We ran r2SCAN on In3Y6O2 (space group I4/mmm, tetragonal) (+2.4% isotropic strain within the (001) plane) and found that its lattice constant a is 4.799 Å, its lattice constant c is 24.17 Å, its density is 5.427 g/cm³, its mean distance to the nearest neighbour is 2.579 Å, its shortest distance from In to its first shell of neighbours is 3.143 Å and its longest distance from In to its first shell of neighbours is 3.833 Å. We ran r2SCAN+rVV10 on PuNa2Cs2S4 (space group C2/m, monoclinic) and found that its computed least direct gap is 1.01 eV and its computed band gap with spin-orbit coupling is 0.85 eV. When Ni2SSe2 (space group R-3m, rhombohedral) (under 1.5 GPa pressure) is calculated with r2SCAN+rVV10, the change in volume is -1.917 %. We ran r2SCAN on ZnAg2SiO4 (space group Pc, monoclinic) (+0.5% isotropic strain within the (010) plane) and found that its lattice constant a is 5.501 Å, its lattice constant b is 5.413 Å, its lattice constant c is 8.826 Å, its density is 5.947 g/cm³, its mean distance to the nearest neighbour is 1.851 Å and its shortest distance from Ag to its first shell of neighbours is 2.325 Å. Measurements on ZnAg2SiO4 (Pc) find a = 5.42 Å (powder X-ray diffraction, on the paper's own axes). When electrons in CaC2 (space group I4/mmm) is calculated with HSE06 + SOC, the highest power factor over relaxation time (300 K) is 7.2 ×10¹⁰ W/(m K² s), the highest power factor over relaxation time (600 K) is 20 ×10¹⁰ W/(m K² s) and the highest power factor over relaxation time (900 K) is 37 ×10¹⁰ W/(m K² s). When Cu2Pt6Ni (space group Fmmm, orthorhombic) is calculated with r2SCAN, the resistivity times mean free path along worst axis is 21.2 ×10⁻¹⁶ Ω m². When AlGe (space group Pbca, orthorhombic) is calculated with r2SCAN, the density is 4.10 g/cm³, the energy above competing phases is 58 meV/atom and the cohesive energy is 3.68 eV/atom. We ran r2SCAN on Ti4IrZn3 (space group P4/mmm) and found that its log moment slope with log volume is 6.27 and its hydrostatic bulk modulus is 144 GPa.